First-principles data

Na3PrPm2S6 in C2/m was studied in r²SCAN, where its enthalpy of formation equals -2.08 eV per atom.
Within r²SCAN, Mg2NiIr5B2 in P4/mbm is found to have a D_calc of 14.3 g cm⁻³.
NiC6N2H4Br2 in Pmc21 was studied in r2SCAN+rVV10, where its average spin moment per Ni atom including induced moments equals 2 μB.
Within r2SCAN+U, LiTl2CeBr6 in P21/c is found to have a magnitude of the spin contribution to the cerium magnetic moment in the presence of SOC of 1.00 μB and a net spin magnetic moment including spin–orbit interaction of 0.99 μB per formula unit.
SrCu2SiSe4 in I222 was studied in r2SCAN+SOC (remark: The undoped crystal's own electrons and holes change the coefficient by 10 μV/K or more up to 10¹⁸ per cm³ at 900 K, and the second set's often at heavier doping and lower temperature too. Those values hang on the gap, and on giving electrons and holes the same relaxation time. r2SCAN usually makes a gap too narrow. HSE06 gives these bands a gap of 1.31 eV), where its undoped a-axis Seebeck coefficient at 300 K equals -327 uV/K, its undoped a-axis Seebeck coefficient at 600 K equals -181 uV/K, its undoped a-axis Seebeck coefficient at 900 K equals -138 uV/K, its intrinsic S_bb(300 K) equals 357 uV/K, its intrinsic S_bb(600 K) equals 199 uV/K and its intrinsic S_bb(900 K) equals 142 uV/K.
Within SCAN, ordered HgS0.5Se0.5 in Pmm2 is found to have a computed band-gap energy of 0.00 eV.
CuScS2 in P3m1 was studied in r2SCAN+SOC (remark: The undoped crystal's own electrons and holes change the coefficient by 10 μV/K or more up to 10¹⁸ per cm³ at 900 K, and the second set's often at heavier doping and lower temperature too. Those values hang on the gap, and on giving electrons and holes the same relaxation time. r2SCAN usually makes a gap too narrow. HSE06 gives these bands a gap of 1.89 eV), where its intrinsic carrier conc. (T = 600 K) equals 5.5e+15 cm⁻³ and its intrinsic carrier conc. (T = 900 K) equals 3.8e+17 cm⁻³.
Hg2InBr in Cmcm was studied in r2SCAN+rVV10, where its Hg-5d N(E_F) per eV per Hg atom equals 0.002, its In-5s N(E_F) per eV per In atom equals 0.011, its In-5p N(E_F) per eV per In atom equals 0.074 and its Br-4p N(E_F) per eV per Br atom equals 0.018.
Within r2SCAN with HSE06 band edges, a N_O center in LiVO2(TeO3) in P212121 (4a site (0.18, 0.68, 0.08), most favorable growth conditions for the defect) is found to have a formation energy at the VBM for charge state -1 of 5.25 eV.
Within r2SCAN+rVV10, C7H11NO4S in P-1 is found to have a C24 of 2.1 GPa, a C25 of -0.6 GPa, a C26 of 6.8 GPa, a C34 of -3.7 GPa, a C35 of 0.9 GPa and a C36 of 3.0 GPa.
Ag2Cu2TeO6 in C2/m (300 K) was studied in r²SCAN, where its lattice thermal conductivity κ_L in the a direction equals 4.2 W m-1 K-1, its κ_L along b equals 6.7 W m-1 K-1 and its c-axis lattice thermal conductivity equals 6.4 W m-1 K-1.
The Mössbauer hyperfine parameters of 121Sb in K2SnSbH in P21/m was studied in r2SCAN+rVV10, where its antimony isomer shift referenced to InSb equals 0.24 mm/s, its electric quadrupole interaction parameter eQV_zz for antimony equals 14.64 mm/s, its EFG tensor eigenvalue V_zz for Sb equals -33.4 ×10²¹ V/m² and its asymmetry parameter of the electric field gradient at Sb equals 0.40.
A V_Nb center in Nb2Pd3Se8 in Pbam was studied in r2SCAN with HSE06 band edges, where its no. of unpaired e⁻ (charge +1) equals 0.00, its no. of unpaired e⁻ (charge 0) equals 1 and its no. of unpaired e⁻ (charge -1) equals 0.00.
Within GGA-PBEsol, K2NiF4-type Ba2ZrO4 ((001) biaxial strain, ε = -1.5%) is found to have an ε_s of 35.0.
Ba2YWO6 in P42/m was studied in r2SCAN+U, where its distance to the convex hull equals 0.0 meV/atom and its D_calc equals 7.15 g cm⁻³.
Measurements on BiSb3Te6 (alloy, R-3m) find a band gap of 0.17 eV (FTIR absorption edge). BiSb3Te6 in Cm was studied in HISS, where its computed band-gap energy equals 0.50 eV.
Within r²SCAN, Zr6Sb2P in P-62m is found to have a volume per atom of 21.3 A^3/atom.
Within r²SCAN, La3NiRh2InSn2 in Amm2 is found to have a bulk modulus K of 92 GPa.
LiZn2InTe4 in I-42m was studied in HSE, where its computed direct band gap equals 2.26 eV.
Within r2SCAN+rVV10, Rb12GaGe4TaS18 in Cm is found to have a bulk modulus K of 20 GPa.
Within GGA-PBEsol, ordered Na0.5Li1.5O in Pn-3m (remark: doubtful: the cell and its end members may not have kept one structure) is found to have a formation energy referenced to the Fm-3m phases of Li2O and Na2O of 138.9 meV/atom.
Within r2SCAN+rVV10, Ca2InBiSb in P21/m is found to have a C44 of 23.5 GPa, a C55 of 21.6 GPa, a C66 of 20.6 GPa, a C15 of -4.4 GPa, a C25 of 6.3 GPa and a C35 of -4.3 GPa.
C13H15NO4 in P-1 was studied in r2SCAN+rVV10, where its 2p-projected electron count per C site in the occupied bands equals 2.7, its VBM-referenced center of mass of the occupied C 2p partial DOS equals -5.51 eV, its 1s-projected electron count per H site in the occupied bands equals 0.6, its VBM-referenced center of mass of the occupied H 1s partial DOS equals -5.68 eV, its 2p-projected electron count per O site in the occupied bands equals 4.2 and its VBM-referenced center of mass of the occupied O 2p partial DOS equals -4.95 eV.
NaCdF3 in Pm-3m was studied in r2SCAN+rVV10, where its enthalpy of formation equals -2.49 eV per atom.
cubic CdSe(110) grown on CdF2(110) was studied in r2SCAN+rVV10, where its ideal work of separation equals 0.57 J/m^2, its minimum interfacial distance equals 2.20 Å and its potential step due to the interface dipole equals 0.82 eV.
Within r²SCAN, CuAuNb2S4 in P-3m1 is found to have an EFG tensor eigenvalue V_zz for Cu of -9.23 ×10²¹ V/m², an asymmetry parameter of the electric field gradient at Cu of 0.00, a size of the Cu NMR quadrupolar coupling C_Q of 49.1 MHz, a highest pure quadrupole resonance frequency of copper of 24.6 MHz, an EFG tensor eigenvalue V_zz for Nb of -5.47 ×10²¹ V/m² and an asymmetry parameter of the electric field gradient at Nb of 0.00.
Ba5Ta2O10 in Cmc21 was studied in r2SCANh, where its total magnetic moment per atom equals 0.00 μB/atom.
Within r2SCAN+U, Ba4MnTa3O12 in Im-3m is found to have a density of states at the Fermi level of 0.17 per eV per atom.
Sr3CaPa2N6 in C2/m was studied in r²SCAN, where its electron effective mass along the c axis equals 0.44 m_e, its electron effective mass along [010] equals 0.50 m_e and its effective electron mass along a* equals 1.9 m_e.
Within r2SCAN+SOC, hole carriers in GaSe2 in P-1 (remark: The undoped crystal's own electrons and holes change the coefficient by 10 μV/K or more up to 10¹⁸ per cm³ at 600 K and up to 10¹⁹ at 900 K, and the second set's often at heavier doping and lower temperature too. Those values, of which some even have their sign reversed, hang on the gap, and on giving electrons and holes the same relaxation time. r2SCAN usually makes a gap too narrow. HSE06 gives these bands a gap of 1.34 eV) is found to have a thermopower at 600 K for a doping level of 1e+18 cm⁻³ of 662 uV/K, a thermopower at 600 K for a doping level of 1e+19 cm⁻³ of 540 uV/K, a thermopower at 600 K for a doping level of 1e+20 cm⁻³ of 343 uV/K and a thermopower at 600 K for a doping level of 1e+21 cm⁻³ of 148 uV/K.
Within r²SCAN, MnNiRuSn in F-43m is found to have a bulk modulus K of 177 GPa.
Within r²SCAN, NiCu4Au3 in I4/mmm is found to have a volume per atom of 13.7 A^3/atom.